Simulation summary

With HSE06, we obtain for triclinic K<sub>22</sub>Si<sub>10</sub>O<sub>21</sub> in P1 a computed bandgap energy of 2.23 eV. In the lab, C (Fd-3m) shows a band gap of 5.4 eV (diamond, 300 K). With PBE+D3(BJ), we obtain for diamond (C) a computed bandgap energy of 4.52 eV. Experimentally, BeTe (F-43m) has a band gap of 2.8 eV (zinc blende, 300 K, indirect, optical reflection). With PBE0@PBE, we obtain for cubic BeTe in F-43m a computed bandgap energy of 3.25 eV. With PBEsol, we obtain for tetragonal TaRhW<sub>2</sub> in P4/mmm a computed bandgap energy of 0.00 eV. Experiment gives InN (P63mc) a band gap of 0.7 eV (300 K, direct). Calculations on InN with PBE+SOC yield a computed bandgap energy of 0.00 eV. With revTPSS, we obtain for rock-salt TaC in Fm-3m (at 2 GPa) a computed bandgap energy of 0.00 eV. With HSE06, we obtain for PbSiTeO6 in P312 a computed bandgap energy of 4.03 eV. With PBE, we obtain for orthorhombic CaPtSi in Pnma a computed bandgap energy of 0.00 eV. Measurements on Si0.5Ge0.5 (alloy, amorphous) find an optical gap of 1.43 eV (film, hydrogenated a-Si,Ge:H, about 50 at.% Ge, magnetron sputtered, Tauc plot). With WC, we obtain for trigonal SiGe in P-3m1 ((0001) plane strained biaxially by +2%) a computed bandgap energy of 0.00 eV. As measured, LaSi2 (I41/amd) has a band gap of 0 eV (a metal, no gap). Calculations on tetragonal LaSi<sub>2</sub> in I4/mmm with r2SCAN yield a computed bandgap energy of 0.00 eV. As measured, unstrained CaF2 (Fm-3m) has a band gap of 11.8 eV. Calculations on alpha-CaF<sub>2</sub> ((001) plane strained biaxially by -0.5%) with PBEsol yield a computed bandgap energy of 7.23 eV. With r2SCAN, we obtain for hexagonal LaLuF<sub>6</sub> in P-6 a computed bandgap energy of 7.11 eV. With PBEsol+SOC, we obtain for rhombohedral ZrMoSi<sub>2</sub> in R-3m (keeping the ZrTaSi<sub>2</sub> lattice) a computed bandgap energy of 0.00 eV. Calculations on Si2O3(OH)2·2H2O in Pna21 with DD-r2SCANH yield a computed bandgap energy of 10.79 eV. As measured, unstrained CdTe (F-43m) has a band gap of 1.49 eV (300 K). With B3PW91, we obtain for CdTe (+1.5% biaxial strain in (001), no Poisson relaxation) a computed bandgap energy of 1.71 eV. Experimentally, unstrained AlN (P63mc) has a band gap of 6.28 eV. Calculations on AlN ((0001) plane strained biaxially by -1.5%) with GW (G0W0 from PBE) yield a computed bandgap energy of 6.00 eV. Calculations on Li2CaSi3 in P6/mmm with PBEsol yield a computed bandgap energy of 0.00 eV. With HSE06, we obtain for HgZn3Te4 in I-42m a computed bandgap energy of 1.63 eV. As measured, unstrained BP (zinc blende, F-43m) has a band gap of 1.97 eV (single crystal, 298 K, indirect, electroluminescence). With HSE06@PBE, we obtain for zinc blende BP (ε = +2% along [111], all other strain components zero) a computed bandgap energy of 1.92 eV. As measured, MgGeN2 (Pna21) has a band gap of 4.28 eV (film, optical transmittance). Calculations on MgGeN2 in P3m1 with HSEsol yield a computed bandgap energy of 1.37 eV. Calculations on trigonal InMg2AsI4 in P3m1 with optB86b-vdW yield a computed bandgap energy of 0.36 eV. Calculations on hexagonal BaBr<sub>2</sub> in P-62m with HSE06 yield a computed bandgap energy of 4.93 eV. Calculations on triclinic NbPO<sub>5</sub> in P1 with HSE06 yield a computed bandgap energy of 3.43 eV. Measurements on unstrained ZnS0.5Te0.5 (alloy) find a band gap of 2.36 eV. With LAK, we obtain for tetragonal Zn<sub>2</sub>STe in P-4m2 ((001) plane strained biaxially by +1.5%) a computed bandgap energy of 1.60 eV.